Calculated properties

formula; space group; theory; remark; result; experimental value
MoSb₄O₁₂; I4/mmm; r2SCAN+U; -; Weiss constant θ -19 K; -
Zr₆OsCl₁₅; Im-3m; DFT-r2SCAN; -; Weiss constant θ 30 K; -
BaMnO2Se; Cmcm; DFT-r2SCAN; -; Weiss constant θ -35 K; -
KNaCoBr₄; P2₁/m; r2SCAN+U+rVV10; -; Weiss constant θ -5.7 K; -
Sr2MgRhO6; I4/m; DFT-r2SCAN; -; Weiss constant θ -307 K; -
Ti₂MnSi₂; Immm; DFT-r2SCAN; -; "Weiss constant θ -685 K; magnon band width 223 meV; max. magnon speed 78 km s⁻¹"; -
Cs₂LiCrI₆; P-3m1; r2SCAN+U+rVV10; -; Weiss constant θ -27 K; -
Gd₂Hf₂O₅S₂; I4/mmm; DFT-r2SCAN; -; Weiss constant θ -6.4 K; -
Li₃MnSiO₄(CO₃); P2₁/m; r2SCAN+U; -; Weiss constant θ -12 K; -
C₅H₉Br₄FeN₂; P2₁; r2SCAN+rVV10; -; Weiss constant θ -30 K; -
TlGdBeF₆; P2₁/m; DFT-r2SCAN; -; Weiss constant θ 0.23 K; -
C₁₀H₁₀CuN₂O₄; P-1; r2SCAN+rVV10; -; Weiss constant θ -96 K; -
Li₂TlCrF₈; Cmmm; r2SCAN+U; -; Weiss constant θ -0.82 K; -
AcAlRuO₆; P-31c; DFT-r2SCAN; -; Weiss constant θ -20 K; -
thortveitite-type Mn₂As₂O₇; -; r2SCAN+U; -; Weiss constant θ -26 K; Curie-Weiss temperature -28 K (by magnetic susceptibility)
FeScF₅; P2₁/c; r2SCAN+U; -; Weiss constant θ 1.1 K; -
CoS₂O₆F₂; P-3; r2SCAN+U+rVV10; -; Weiss constant θ 3.2 K; -
CuCo2(PO4)2; P-1; r2SCAN+U; -; Weiss constant θ -29 K; -
CuMnTeO6; Pc; r2SCAN+U; Some of its fitted couplings may be false, so none of these values can be relied on; Weiss constant θ 21 K; -
Sc6SiBi2; P-62m; DFT-r2SCAN; -; Weiss constant θ 395 K; -
Ca₃Cr₃(PO₄)₄; P-1; r2SCAN+U; -; Weiss constant θ -55 K; -
CsGdTe₂; R-3m; r2SCAN+rVV10; -; Weiss constant θ -8.5 K; -
YMnFeO₅; Pbam; DFT-r2SCAN; -; Weiss constant θ -213 K; -
NaFeGe2O6; C2/c; r2SCAN+U; -; Weiss constant θ -94 K; Curie-Weiss temperature -135 K (pyroxene, monoclinic C2/c, powder, Curie-Weiss fit above 100 K, SQUID magnetometry)